Computed values

## La3ZnGaSe7 (P63), substitutional magnesium on the lanthanum site, Δμ at the growth limit of lowest defect ΔH_f
r²SCAN+rVV10 with HSE06 band edges results
remark: further charges may be stable
formation energy with Fermi level in mid gap: 1.05 eV

## YZr3Ru4 (R-3m)
DFT (r2SCAN) results
remark: metallic, and in good metals electrons carry most of the heat
bulk over shear modulus: 2.16
longitudinal sound speed: 5.55 km/s
transverse sound speed: 2.97 km/s
mean sound speed: 3.32 km/s
Debye temperature: 378 K
minimum lattice thermal conductivity: 0.94 W/(m K)

## Fe2SiO4 (ferrous orthosilicate) (R3m)
DFT (r2SCAN) results
bulk modulus: 207 GPa
observed: Fe2SiO4 (Fd-3m): bulk modulus 197 GPa (powder X-ray diffraction under hydrostatic pressure)

## Ba2Co9O14 (R-3)
r²SCAN+U results
electron mass (in the ab plane): 1.8 m_e
electron mass (along c): 3.3 m_e

## Sn(100) on a rutile-type ZnF2(110) substrate
r²SCAN+rVV10 results
remark: this method failed a lab check: a work of adhesion's change between two substrates
work of separation: 0.510 J/m²
work of adhesion (at most twice the metal's surface energy): 0.505 J/m²
contact angle: 98.6 degrees

## CuHg2NiF8 (P-1)
r²SCAN+U results
electrons per atom (filled shells, F 2p): 5.7
band centre from the valence band top (filled shells, F 2p): -2.92 eV

## RbAgTe (P63/mmc), temp. 300 K
r²SCAN+rVV10 results
median free path (heat carriers): 23 nm
median speed (heat carriers): 1.7 km/s
median lifetime (heat carriers): 12 ps

## Si2N2O (disilicon dinitride oxide) (Cmc21), migration of the beryllium interstitial, orthorhombic, q=+2
DFT (r2SCAN) results
migration barrier (along [0 0 1]): 0.96 eV
upper bound on the migration barrier (within the (1 0 0) plane): 2.04 eV
upper bound on the migration barrier (in all three dimensions): 3.92 eV

## CrRh2Te4 (C2/m), (100) biaxial strain, ε = -2%
PBEsol+DMFT results
largest lasting moment of a d shell in the paramagnet: 3.289 μB
largest instantaneous moment of a d shell: 3.539 μB

## Gd3Co4Sn13 (Pm-3n)
DFT (r2SCAN) results
states at Fermi level with spin-orbit coupling: 0.35 per eV per atom

## LiPd6Al (Fm-3m)
DFT (r2SCAN) results
phonon-limited resistivity at 300 K along the best direction in r2SCAN: 24.14 μΩ cm
ratio of the highest to the lowest resistivity by direction in r2SCAN: 1.00
phonon-limited resistivity at 77 K by Ziman's formula in r2SCAN: 4.84 μΩ cm
rise of the phonon-limited resistivity with temperature at 300 K: 0.348 % per K
Drude lifetime of the electrons at 300 K in r2SCAN: 10.4 fs
plasma energy in r2SCAN: 4.41 eV

## K2ZrI2Cl4 (I4/mmm)
r²SCAN+rVV10 results
energy above hull: 34 meV/atom
cohesive energy: 3.74 eV/atom
density: 3.23 g/cm³
formation energy with spin-orbit coupling: -1.960 eV/atom

## Pd4CuAl3 (P4/mmm)
DFT (r2SCAN) results
unscreened plasma energy of free electrons: 6.98 eV
least unscreened plasma energy over polarisations: 6.56 eV
lowest plasmon: 17.25 eV
plasmonic quality −ε1/ε2 at 633 nm: 1.2
sunlight absorbed by an opaque piece: 30 %
daylight through a 10 nm film: 45 %

## Sc3Pt4In (R-3m)
DFT (r2SCAN) results
unscreened plasma energy of free electrons: 5.27 eV
least unscreened plasma energy over polarisations: 5.10 eV
lowest plasmon: 12.26 eV
plasmonic quality −ε1/ε2 at 633 nm: 0.84
sunlight absorbed by an opaque piece: 35 %
daylight through a 10 nm film: 51 %

## ZrFe4Si2 (P42/mnm), no spin
DFT (r2SCAN) results
energy of formation: -0.17 eV/atom

## Bi2Mo3O12 (dibismuth trimolybdenum dodecaoxide) (P21/c)
DFT (r2SCAN) results
theoretical band gap: 2.91 eV
observed: band gap 2.88 eV